DFT results

compound & space group & case & functional & remark & atomic volume [Å^3/atom] & observed \\
\hline
CuLaTeS & P2_1/c & - & r2SCAN meta-GGA & - & 24 & volume = 23.46 Å³/atom (153 K, diffraction) \\
Pb3SiGe4 & R3m & - & PET-OMAD-S (machine-learned potential) & - & 27 & - \\
Y5Ge2Te2 & Cmce & - & r2SCAN+rVV10 & - & 26 & - \\
TaZr2VSi4 & Pmmm & at 12 GPa & r2SCAN meta-GGA & - & 15 & - \\
SnLaO2Br & Cm & - & r2SCAN meta-GGA & - & 21 & - \\
GaMg3N & Pm-3m & - & HSE06 hybrid DFT & - & 16 & - \\
ZnHgGe2O6 & R3 & - & HSE12+SOC & - & 10 & - \\
AgKRbP & P2_1/m & - & r2SCAN+rVV10 & - & 29 & - \\
PoTe2 & P-3m1 & - & HSE06+D3 & - & 32 & - \\
Cd11Pr & Pm-3m & - & r2SCAN meta-GGA & - & 23 & - \\
Sc3Ti3FeBiSb & P-6 & - & DFT-LDA & doubtful & 19 & - \\
CuBSSe & Cc & - & r2SCAN meta-GGA & - & 15 & - \\
Ru4FeHf3 & P4/mmm & - & r2SCAN meta-GGA & - & 16 & - \\
Nb4C3O2 & R-3m & - & r2SCAN meta-GGA & - & 12 & - \\
C8H17N3O4S2 & P2_1 & - & r2SCAN+rVV10 & - & 9 & - \\
BaSr3Ag & Cm & - & r2SCAN meta-GGA & - & 48 & - \\
RaAs2O6 & P-31m & +1.6% uniaxial strain along [1-100] & r2SCAN meta-GGA & - & 14 & - \\
AuRh2CoLa8 & P2/m & - & r2SCAN meta-GGA & - & 32 & - \\
In4LiY5 & P4/mmm & at 1 GPa & DFT (PBEsol) & - & 25 & - \\
HfRb2SeS2 & Cmcm & - & r2SCAN+rVV10 & - & 31 & - \\
Sc2RuPtGa4 & Amm2 & - & r2SCAN meta-GGA & - & 17 & - \\
VScGe & I4/mmm & - & r2SCAN+rVV10 & - & 18 & - \\
VO3 & C2/m & - & r2SCAN+rVV10 & - & 14 & - \\
beta-TaNO & P2_1/c & +2% biaxial strain in the (001) plane & DFT (PBEsol) & - & 11 & unstrained TaNO (P21/c): volume = 10.76 Å³/atom (diffraction) \\
KAuThSe3 & Cmcm & - & r2SCAN+rVV10 & - & 28 & - \\
RhClI2 & C2/m & - & MACE-MPA-0+D3(BJ) (machine-learned potential) & - & 29 & - \\
Au2AsP2 & C2/m & - & r2SCAN meta-GGA & - & 20 & - \\
ZrGeO4 & Cmmm & -3% biaxial strain in the (001) plane & rigid-ion Morse (force field) & - & 11 & unstrained ZrGeO4 (I41/a): volume = 10.41 Å³/atom (diffraction) \\
Sc2Pt2In & P4/mbm & - & PET-OMat-S (machine-learned potential) & - & 19 & - \\
GaSe & P-6m2 & - & r2SCAN+rVV10 & - & 25 & volume = 24.14 Å³/atom (diffraction) \\
In2CuAsTe2 & I-4m2 & - & PET-OMAD-S (machine-learned potential) & - & 29 & - \\
InMg4Sc3 & Immm & - & r2SCAN meta-GGA & - & 23 & - \\